Crystal & Space group & Case & observed & Theory & Remark & Result \\
\hline
double perovskite Ba$_2$CdReO$_6$ & - & - & - & DFT-r2SCAN & - & Re spin moment magnitude (with SOC) 0.42 μ_B; total spin moment (SOC included) 0.95 μB per formula unit \\
orthorhombic ordered Ba$_{0.5}$Sr$_{1.5}$Ge & Pmc2$_1$ & - & - & r2SCAN + SOC & The undoped crystal's own electrons and holes change the coefficient by 10 μV/K or more up to 10¹⁸ per cm³ at 600 K and up to 10¹⁹ at 900 K, and the second set's often at heavier doping and lower temperature too. Those values, of which some even have their sign reversed, hang on the gap, and on giving electrons and holes the same relaxation time. r2SCAN usually makes a gap too narrow. HSE06 gives these bands a gap of 0.54 eV & undoped Seebeck coefficient at 300 K in the density-of-states scattering model -458 μV K⁻¹; undoped Seebeck coefficient at 600 K in the density-of-states scattering model -271 μV K⁻¹; undoped Seebeck coefficient at 900 K in the density-of-states scattering model -205 μV K⁻¹ \\
(In$_2$O$_3$)$_{0.575}$(SnO$_2$)$_{0.425}$ glass & - & - & - & r2SCAN with HSE06's shift & a learned potential made the glass & n at 633 nm 2.132 \\
monoclinic ordered PtS$_{0.5}$Se$_{1.5}$ & Pm & two-dimensional (2D) nanosheet, 1L nanosheet & - & HSE06+D3 & - & energy of cleavage 0.34 J/m² \\
orthorhombic SrIrSb$_2$ & Immm & - & - & r2SCAN+rVV10 & - & distance between the nearest iridium and antimony atoms 2.64 angstrom; distance between the nearest strontium and antimony atoms 3.18 angstrom \\
monoclinic Cu$_2$TiSe$_3$ & C2/m & - & - & DFT-r2SCAN & - & square root of the a-axis mean-square displacement of Se at 298 K 0.093 angstrom; root mean square displacement (RMSD) of Se along the crystallographic b axis at 298 K 0.093 angstrom; u$_{rms}$,∥c(Se, 298 K) 0.090 angstrom \\
ScCu2Ag & Fm-3m & - & - & DFT-r2SCAN & - & heat of formation -0.13 eV atom⁻¹ \\
rhombohedral SnGe$_6$Se$_8$ & R$\bar{3}$ & - & - & r2SCAN+rVV10 & - & electron effective mass 0.71 m₀ \\
cubic ordered MgZn$_{0.75}$Cd$_{0.25}$In & P$\bar{4}$3m & - & - & r2SCAN+D4 & - & density of states within about 0.4 eV of the Fermi energy 0.333 states/eV per atom; enthalpy of mixing ΔH$_{mix}$ from the F$\bar{4}$3m end members MgZnIn and MgCdIn 1.748 meV atom⁻¹ \\
Na22Sb7S31 & P1 & - & - & DFT-r2SCAN & the magnetic order is undecided & maximum local magnetic moment 0.20 μ_B; net magnetization 0.01 T; energetic preference for ferromagnetism over the lowest-lying alternative ordering 0.0 meV per magnetic atom \\
tetragonal CuCrSbO$_6$ & P4$_2$nm & - & - & r2SCAN+U & - & one-dimensional r.m.s. amplitude of vibration of copper atoms at 0 K 0.035 angstrom; one-dimensional r.m.s. amplitude of vibration of chromium atoms at 0 K 0.036 angstrom; one-dimensional r.m.s. amplitude of vibration of antimony atoms at 0 K 0.029 angstrom; one-dimensional r.m.s. amplitude of vibration of oxygen atoms at 0 K 0.053 angstrom \\
tetragonal CoPtCu(100) slab & I4mm & film 6.7 angstroms in thickness & - & DFT-PBEsol & - & surface energy 2.35 J/m² \\
trigonal ordered Cd$_{0.375}$Zn$_{0.625}$S$_{0.75}$Te$_{0.25}$ & P3m1 & - & - & DFT-PBEsol & doubtful: the gap is so narrow that the bands may be inverted & electron effective mass 0.10 m₀ \\
LaAl$_x$Y$_{1-x}$O$_3$ (x = 0.5)/PbHfO$_3$ heterostructure on a (001) PbHfO$_3$ substrate & - & - & - & a dielectric-dependent hybrid + SOC & this method failed a lab check: barrier for electrons & CBM of the second layer relative to the first layer -2.156 eV \\
triclinic C$_{28}$H$_{22}$CuN$_8$O$_6$ & P$\bar{1}$ & - & - & r2SCAN+rVV10 & - & electron effective mass for density of states calculations 15 m₀; effective density of states at the conduction band edge at 300 K 1.5e+21 per cm³; separation between the lowest conduction band and the next one of the same spin 1.24 eV; opposite-spin CB edge relative to the overall CB minimum 1.23 eV; hole eff. mass 33 m₀; hole density-of-states effective mass 7.2 m₀ \\
monoclinic K$_2$HOCl & P2$_1$/m & +2% [001] uniaxial strain & - & r2SCAN+D4 & - & volume per atom 20.9 Å³ per atom \\
monoclinic Ta$_2$Pd$_3$Pt$_2$ & C2/m & - & - & DFT-r2SCAN & - & Drude plasma energy ħΩ_p 3.49 eV; square root of the mean-square Fermi velocity 3.99 ×10⁵ m/s; λ × ρ$_0$ 17.9 ×10⁻¹⁶ Ω m²; smallest intraband plasma frequency 2.63 eV; maximum Drude plasma frequency 4.09 eV; resistivity scaling figure of merit ρλ for the best axis 12.2 ×10⁻¹⁶ Ω m² \\
orthorhombic Ca$_2$Pd$_2$In & Cmmm & - & - & DFT-r2SCAN & - & reflectivity at 450 nm 50 %; reflectivity at 550 nm 57 %; reflectivity at 633 nm 59 %; reflectivity at 650 nm 59 % \\
D022 TaPd$_3$(001) slab & - & terminated by TaPd over 2 Pd and, on the other side, terminated by 2 Pd over TaPd & - & DFT-r2SCAN & - & averaged surface energy E$_{surf}$ 2.30 J/m²; mean surface stress (f$_{xx}$ + f$_{yy}$)/2 (tension positive) 2.1 N/m \\
tetragonal ZrTaGa & P4/nmm & - & - & TM & - & calculated E$_g$ 0.00 eV \\
cubic InRh$_4$S$_8$ & F$\bar{4}$3m & - & - & DFT-r2SCAN & - & ε$_2$ at 0.5 eV excluding the intraband (Drude) term 11; ε$_2$ at 0.75 eV excluding the intraband (Drude) term 1.7; ε$_2$ at 1 eV excluding the intraband (Drude) term 2.0; ε$_2$ at 1.25 eV excluding the intraband (Drude) term 3.8; ε$_2$ at 1.5 eV excluding the intraband (Drude) term 5.4; ε$_2$ at 2 eV excluding the intraband (Drude) term 7.5 \\
Zr2Cr4Si5 & Ibam & - & - & DFT-r2SCAN & - & C11 303 GPa; C12 67.1 GPa; C13 14.1 GPa; C22 317 GPa; C23 33.9 GPa; C33 279 GPa \\
orthorhombic BaNiF$_4$ & Cmc2$_1$ & - & - & Boltzmann equation in r2SCAN+U & without scattering by spins & lattice thermal conductivity anisotropy κ$_{max}$/κ$_{min}$ at 300 K (r2SCAN+U, BTE) 1.67; κ$_{lat}$ along the lowest-conductivity axis (T = 300 K, BTE, r²SCAN+U) 1.16 W/m-K; average lattice thermal conductivity at 300 K (r2SCAN+U) 1.57 W/m-K \\
monoclinic InHgBi$_2$P$_2$ & Pm & - & - & DFT-r2SCAN & - & volume per atom 25.8 Å³ per atom \\
triclinic KSn$_2$VCl$_8$ & P$\bar{1}$ & - & - & r2SCAN+U+rVV10 & - & effective DOS N$_v$ (T = 300 K) 1.2e+20 per cm³; separation of the two highest valence bands in the VBM spin channel 0.22 eV; magnitude of the VBM offset between spin channels 0.30 eV \\
hexagonal PuRhGa & P$\bar{6}$2m & - & - & HISS & not the ground state & calculated E$_g$ 0.00 eV \\
C40 CrSi$_2$ & - & -1% [0001] uniaxial strain & unstrained CrSi2 (P6422): volume 12.02 Å³/atom (diffraction) & SevenNet-l3i5 (machine-learned potential) & - & volume per atom 11.9 Å³ per atom \\
NbO(100) [Pm$\bar{3}$m] grown on IrO$_2$(100) [P4$_2$/mnm] & - & - & - & r2SCAN+rVV10 & - & work per unit area to separate the interface into two free surfaces 4.85 J/m²; shortest interfacial contact distance 1.93 angstrom; contact potential difference -3.16 eV \\
tetragonal Ba$_2$CoSbO$_6$ & I4/mmm & - & - & r2SCAN+U & - & d ln μ/d ln V of the magnetic moment μ 0.06; bulk modulus of elasticity 126 GPa \\
CsCl-type MgRh & - & Mg_Rh + Rh_Mg antisite pair, charge: 0 & - & DFT-r2SCAN & - & formation energy of a pair of neighbouring anti-site defects 1.25 eV \\
Rb15Ga(BF4)Br9Cl6 & R3m & - & - & r2SCAN+rVV10 & - & magnetic moment per atom 0.00 μB/atom \\
TaVO4 & C2/m & - & - & DFT-HSE06 & - & calculated E$_g$ 3.13 eV \\